First-principles data

We ran Slack's formula on r2SCAN's elastic constants on diopside (CaMgSi2O6) (C2/c) and found that its κ_L (Slack, 300 K) is 11.6 W/(m K). Experiment gives it a thermal conductivity of 5.38 W/(m K) (300 K).